Within r2SCAN, cesium silver mercury fluoride (Cs₃AgHg₂F₉) (P-3m1, trigonal) is found to have an energy above hull of 16 meV/atom, a cohesive energy of 3.06 eV/atom, a states at Fermi level of 0.14 per eV per atom, an unenhanced Sommerfeld coefficient of 5.0 mJ/(mol K²), a density of 6.41 g/cm³ and a formation energy with spin-orbit coupling of -2.143 eV/atom.
cesium uranium titanium sulfide (Cs₂U₂TiS₆) (C2/m, monoclinic) was studied in r2SCAN+rVV10, where its energy above hull equals 51 meV/atom, its cohesive energy equals 5.08 eV/atom, its states at Fermi level equals 0.30 per eV per atom, its unenhanced Sommerfeld coefficient equals 7.7 mJ/(mol K²), its density equals 5.04 g/cm³ and its formation energy with spin-orbit coupling equals -1.723 eV/atom.
Within r2SCAN, the Ag-Zn-Ga compound Ag₅Zn₆Ga (Immm, orthorhombic) is found to have an energy above hull of 42 meV/atom, a cohesive energy of 2.17 eV/atom, a states at Fermi level of 0.23 per eV per atom, an unenhanced Sommerfeld coefficient of 6.4 mJ/(mol K²) and a density of 8.93 g/cm³.
Within r2SCAN, palladium vanadium sulfide (PdVS₂) (R3m, rhombohedral) is found to have an energy above hull of 146 meV/atom, a cohesive energy of 4.45 eV/atom, a states at Fermi level of 0.50 per eV per atom, an unenhanced Sommerfeld coefficient of 4.72 mJ/(mol K²) and a density of 5.87 g/cm³.
Within r2SCAN, NiPdCu4 (P4/mmm) is found to have an energy above hull of 60 meV/atom, a cohesive energy of 4.06 eV/atom, a states at Fermi level of 0.35 per eV per atom, an unenhanced Sommerfeld coefficient of 4.92 mJ/(mol K²) and a density of 9.79 g/cm³.
Within PBEsol+DMFT, the Ti-Co-Rh compound Ti₃CoRh₂ (P4/mmm, tetragonal) is found to have an electronic heat capacity coefficient γ of 24.012 mJ/(mol K²).
Within r2SCAN, NbSn (Cmcm) is found to have an energy above hull of 70 meV/atom, a cohesive energy of 4.94 eV/atom, a states at Fermi level of 0.47 per eV per atom, an unenhanced Sommerfeld coefficient of 2.24 mJ/(mol K²), a density of 8.53 g/cm³ and a formation energy with spin-orbit coupling of -0.100 eV/atom.
Within r2SCAN, the Y-Mg-Cu compound YMgCu₄ (F-43m, cubic) is found to have an isochoric heat capacity (50 K) of 41.4 J/(mol K), an isochoric heat capacity (100 K) of 97.8 J/(mol K), an isochoric heat capacity (200 K) of 133.2 J/(mol K), an isochoric heat capacity (298 K) of 141.6 J/(mol K), an isochoric heat capacity (600 K) of 147.6 J/(mol K) and an isochoric heat capacity (1000 K) of 148.8 J/(mol K).
rutile-type RuO₂ (shear strain of +2.25% between the [100] and [001] directions) was studied in PBEsol+DMFT, where its electronic heat capacity coefficient γ equals 14.070 mJ/(mol K²). When RuO2 (P42/mnm) is measured, the Sommerfeld coefficient is 5.13 mJ/(mol K²) (from 1.1 to 10 K, from the heat capacity, on a single crystal).
Within r2SCAN, hafnium tin phosphide (Hf₆Sn₂P) (P-62m, hexagonal) is found to have an energy above hull of 0.0 meV/atom, a cohesive energy of 6.00 eV/atom, a states at Fermi level of 0.34 per eV per atom, an unenhanced Sommerfeld coefficient of 7.29 mJ/(mol K²), a density of 12.05 g/cm³ and a formation energy with spin-orbit coupling of -0.660 eV/atom.
Within r2SCAN, scandium tin boride (Sc₃SnB) (Pm-3m, cubic) is found to have a specific heat at 300 K of 0.418 J/(g K) and an electrons part of heat capacity of 1.0 J/(mol K).
Within r2SCAN, the Y-Co-Ga compound Y₄CoGa₃ (Pmm2, orthorhombic) is found to have an energy above hull of 69 meV/atom, a cohesive energy of 4.26 eV/atom, a states at Fermi level of 0.64 per eV per atom, an unenhanced Sommerfeld coefficient of 12.08 mJ/(mol K²) and a density of 5.59 g/cm³.
Within r2SCAN, the Ti-Pd-In compound TiPdIn₂ (Cmcm, orthorhombic) is found to have an energy above hull of 153 meV/atom, a cohesive energy of 3.69 eV/atom, a states at Fermi level of 0.36 per eV per atom, an unenhanced Sommerfeld coefficient of 3.36 mJ/(mol K²) and a density of 8.15 g/cm³.
MgAs₂O₆ (P-31m, trigonal) was studied in r2SCAN, where its vibrational entropy (50 K) equals 3.6 J/(mol K), its vibrational entropy (100 K) equals 19.8 J/(mol K), its vibrational entropy (200 K) equals 68.4 J/(mol K), its vibrational entropy (298 K) equals 119.7 J/(mol K), its vibrational entropy (600 K) equals 244.8 J/(mol K) and its vibrational entropy (1000 K) equals 351.9 J/(mol K).
iron titanium oxide (FeTiO₃) (P1, triclinic) was studied in r2SCAN+U, where its vibrational entropy (50 K) equals 3.5 J/(mol K), its vibrational entropy (100 K) equals 17.0 J/(mol K), its vibrational entropy (200 K) equals 54.5 J/(mol K), its vibrational entropy (298 K) equals 88.5 J/(mol K), its vibrational entropy (600 K) equals 163.5 J/(mol K) and its vibrational entropy (1000 K) equals 224.5 J/(mol K). As measured, FeTiO3 (R-3) has a standard entropy of 108.9 J/(mol K) (298.15 K, evaluated compilation).
the Sc-Co-Ru-Sn compound Sc₄CoRu₂Sn (R-3m, rhombohedral) was studied in r2SCAN, where its energy above hull equals 46 meV/atom, its cohesive energy equals 5.13 eV/atom, its states at Fermi level equals 0.30 per eV per atom, its unenhanced Sommerfeld coefficient equals 5.68 mJ/(mol K²), its density equals 6.61 g/cm³ and its formation energy with spin-orbit coupling equals -0.541 eV/atom.
Within r2SCAN+rVV10, amorphous Sb34Ge17Se49 (remark: a learned potential made the glass) is found to have a vibrational entropy at 300 K of 5.24 k_B per atom and a zero-point energy of 23.3 meV/atom.
Within r2SCAN+U, barium lanthanum iron oxide (Ba₂LaFe₂O₇) (I4/mmm, tetragonal) is found to have an energy above hull of 10 meV/atom, a states at Fermi level of 0.07 per eV per atom, an unenhanced Sommerfeld coefficient of 2.0 mJ/(mol K²) and a density of 6.43 g/cm³.
Within r2SCAN, sodium bismuth oxide (NaBiO₂) (C2/c, monoclinic) is found to have a vibrational entropy (50 K) of 15.2 J/(mol K), a vibrational entropy (100 K) of 40.8 J/(mol K), a vibrational entropy (200 K) of 84.8 J/(mol K), a vibrational entropy (298 K) of 117.6 J/(mol K), a vibrational entropy (600 K) of 182.4 J/(mol K) and a vibrational entropy (1000 K) of 232.0 J/(mol K).
titanium nitride (Ti₂N) (P-31m, trigonal) was studied in PBEsol+DMFT, where its electronic heat capacity coefficient γ equals 6.714 mJ/(mol K²).
RuAl2 (Fddd) was studied in r2SCAN, where its lowest optical phonon at the zone centre (negative if imaginary) equals 133.9 cm⁻¹, its mean linear thermal expansion coefficient at 300 K equals 7.655 10⁻⁶/K, its mean Grüneisen parameter at 300 K equals 1.649, its heat capacity at constant pressure at 300 K equals 64.68 J/(mol K) and its entropy at 298.15 K equals 64.14 J/(mol K). In the lab, it shows a heat capacity of 62.01 J/(mol K) (orthorhombic TiSi2 type, ceramic, 300 K, laser flash).
the Hf-Ti-Al compound HfTi₂Al₄ (I4/mmm, tetragonal) was studied in PBEsol+DMFT, where its electronic heat capacity coefficient γ equals 14.161 mJ/(mol K²).
Within r2SCAN, zirconium manganese ruthenium boride (Zr₂MnRu₅B₂) (P4/mbm, tetragonal) is found to have an energy above hull of 0.0 meV/atom, a cohesive energy of 6.44 eV/atom, a states at Fermi level of 0.50 per eV per atom, an unenhanced Sommerfeld coefficient of 11.9 mJ/(mol K²) and a density of 9.55 g/cm³.
Within r2SCAN, AuSn₄ with 3/16 substitution of Sn atoms by Bi is found to have a volume change on forming from the elements of -1.93 %, a heat of formation of -0.0475 eV/atom and an energy above competing phases of 0.055 eV/atom.